Computed values

compound  space group  system  observed  method  remark  result
MgCdS$_2$  No. 160  (0001) biaxial strain, ε = +0.75%  -  HSE06  -  calculated smallest direct gap 2.958 eV
Rb$_2$PaCl$_6$  No. 164  -  -  r2SCAN+rVV10  -  other spins edge below the valence band top 3.05 eV; other spins edge above the conduction band bottom 0.40 eV
amorphous As$_{17}$Sb$_{23}$P$_9$Se$_{51}$  -  -  -  r2SCAN+rVV10  a learned potential made the glass; its conductivities tend to be high  Cahill-Pohl minimum thermal conductivity at 300 K 0.29 W/(m K); Cahill-Pohl minimum thermal conductivity at high temperature 0.29 W/(m K); longitudinal speed of sound 2.37 km/s; transverse speed of sound 1.28 km/s
ScCo$_4$Al$_3$  No. 123  -  -  r²SCAN  metallic, and in good metals electrons carry most of the heat  bulk over shear modulus 1.25; longitudinal sound speed 6.97 km/s; transverse sound speed 4.34 km/s; mean sound speed 4.78 km/s; Debye temperature 616 K; minimum lattice thermal conductivity 1.6 W/(m K)
BiGaO$_3$  No. 144  -  -  r²SCAN  -  net magnetic moment 0.00 μB per atom
amorphous Mo$_{51}$W$_{49}$  -  -  -  r²SCAN  a learned potential made the glass  density 14.179 g/cm³; mean coordination 12.884; mean bond length 2.890 Å; formation energy 0.374 eV/atom
NbCo$_6$Ga$_5$  No. 65  -  -  r²SCAN  -  elastic constant (C11) 315 GPa; elastic constant (C12) 80.9 GPa; elastic constant (C13) 139 GPa; elastic constant (C22) 303 GPa; elastic constant (C23) 133 GPa; elastic constant (C33) 295 GPa
w-BN  P63mc  -0.5% biaxial strain in the (11-20) plane  unstrained BN (hexagonal (hBN), P63/mmc): optical gap = 5.9 eV (electron energy loss spectroscopy)  HSE06  -  calculated band gap 6.62 eV
C22H12N6NiS4  P-1  -  -  r2SCAN+rVV10  -  gap slope with pressure 1.2 meV/GPa; calculated gap slope with log volume -0.02 eV; calculated least direct gap slope with log volume -0.22 eV; hydrostatic bulk modulus 13.5 GPa
Ti$_2$Ni$_3$Si$_4$  No. 164  -  -  HSE06  doubtful: it includes the strain energy of another functional's geometry  formation energy -0.40 eV per atom
C15 YRh$_2$  -  neutral V$_{Rh}$ center, Rh-rich limit  -  r²SCAN  -  formation energy 2.44 eV
Sc4Co2CuGa  R-3m  -  -  r2SCAN + SOC  -  magnetic anisotropy constant 0.024 MJ/m³; magnetic anisotropy energy 0.010 meV per magnetic atom; spin magnetisation 0.12 T